DFT results

At the GGA-PBEsol level, FeB4 (space group #58) shows a lattice constant a of 4.470 Å, a lattice constant b of 5.265 Å and a lattice constant c of 2.990 Å. As measured, it has a = 4.579, b = 5.298, c = 2.999 Å (orthorhombic Pnnm, single crystal X-ray diffraction, on the paper's own axes).
According to r²SCAN, ErPdTl (space group P-62m) has a vibrational free energy (50 K) of 16 meV/atom, a vibrational free energy (100 K) of 8 meV/atom, a vibrational free energy (200 K) of -24 meV/atom, a vibrational free energy (298 K) of -67 meV/atom, a vibrational free energy (600 K) of -245 meV/atom and a vibrational free energy (1000 K) of -540 meV/atom.
According to r²SCAN, Ti4FeIr5 (space group #123) has a unscreened plasma energy of free electrons of 4.53 eV, a least unscreened plasma energy over polarisations of 2.39 eV, a lowest plasmon of 11.61 eV, a sunlight absorbed by an opaque piece of 44 %, a daylight through a 10 nm film of 18 % and a width of hyperbolic range of 0.00 eV.
According to r²SCAN, YMg14Ga (space group #187) has an electrons per atom (filled shells, Y 4d) of 3.1, a band centre from the Fermi level (filled shells, Y 4d) of -1.12 eV, an electrons per atom (filled shells, Ga 4s) of 1.8, a band centre from the Fermi level (filled shells, Ga 4s) of -5.99 eV, an electrons per atom (filled shells, Ga 4p) of 3.5 and a band centre from the Fermi level (filled shells, Ga 4p) of -2.50 eV.
At the r²SCAN+rVV10 level, the tetragonal ScVO4 (101)/cubic Si (111) interface, fit 2 shows a shortest distance across of 1.72 Å.
According to r²SCAN+D3(BJ), C14H9I (space group #62) (under 6 GPa) has a mean electron mass of 0.71 electron masses.
At the r²SCAN+rVV10 level, TlAgBaCl6 (space group #149) shows an electron density of states mass of 0.93 m_e, an effective density of conduction states at 300 K of 2.2e+19 per cm³, a distance to the next conduction band of 3.21 eV, a hole mass of 6.5 m_e, a hole density of states mass of 7.9 m_e and an effective density of valence states at 300 K of 5.6e+20 per cm³.
At the r²SCAN level, T2-MgAl2C2 (0001) shows a surface ionization energy of 4.0 eV.
At the r²SCAN level, Cs2SeO3 (space group #164) shows a nearest neighbours (Se–O) of 1.70 Å and a nearest neighbours (Cs–O) of 2.92 Å.
At the r²SCAN level, Rb2TaPo3O12 (space group #166) shows a resistivity times mean free path along worst axis of 73.9 ×10⁻¹⁶ Ω m².
At the r²SCAN+rVV10 level, Cs3BaCe2S6 (space group #12) shows a volume of 32 Å³ per atom.
According to HSE, Rb2LiNF6 (space group #225) has a volume of 13 Å³ per atom.